First-principles data

Calculations on BiO4I [Pca2_1] with r²SCAN+D4 (remark: without LO-TO splitting) yield a top zone-centre optical mode of 784 cm⁻¹.

Calculations on ZrPtGe [F-43m] with PET-OMAD-S (machine-learned potential) (remark: without LO-TO splitting) yield a top zone-centre optical mode of 211 cm⁻¹.

With r²SCAN, we obtain for BeP2N4 [R-3] (remark: without LO-TO splitting) a top zone-centre optical mode of 1190 cm⁻¹.

With GGA-PBEsol, we obtain for InI [Cmcm] (remark: without LO-TO splitting) a top zone-centre optical mode of 88 cm⁻¹.

With SevenNet-l3i5 (machine-learned potential), we obtain for Ti2WTa [F-43m] (remark: without LO-TO splitting) a top zone-centre optical mode of 217 cm⁻¹.

With r²SCAN, we obtain for Pb2LiKTe3 [R3m] (remark: without LO-TO splitting) a top zone-centre optical mode of 340 cm⁻¹.

Calculations on Al4AsSb3 [P-4m2] with PET-MAD-S 1.6 (machine-learned potential) (remark: without LO-TO splitting) yield a top zone-centre optical mode of 349 cm⁻¹.

With GGA-PBEsol, we obtain for zinc-blende AlP [F-43m] (0.5 GPa) (remark: without LO-TO splitting) a top zone-centre optical mode of 438 cm⁻¹. Measurements on AlP (F-43m) at ambient pressure find a zone-centre TO phonon of 54.6 meV, or 440 cm⁻¹ (300 K).

Calculations on silver subfluoride (Ag2F) [P-3m1] ([1-100] axis strained by +2%, remaining dimensions unchanged) with r²SCAN (remark: without LO-TO splitting) yield a top zone-centre optical mode of 249 cm⁻¹.

Calculations on NbBaO2N [Pmc2_1] with r²SCAN (remark: without LO-TO splitting) yield a top zone-centre optical mode of 937 cm⁻¹.

Calculations on zinc-blende BeSe with GGA-PBEsol (remark: without LO-TO splitting) yield a top zone-centre optical mode of 509 cm⁻¹. In experiments on BeSe (F-43m), the highest zone-centre phonon is 501 cm⁻¹ (film, Raman scattering).

With GGA-PBE, we obtain for cubic BAs [F-43m] (remark: without LO-TO splitting) a top zone-centre optical mode of 679 cm⁻¹. As measured, it has a highest zone-centre phonon of 698 cm⁻¹ (zinc blende, single crystal, 294 K, Raman spectroscopy).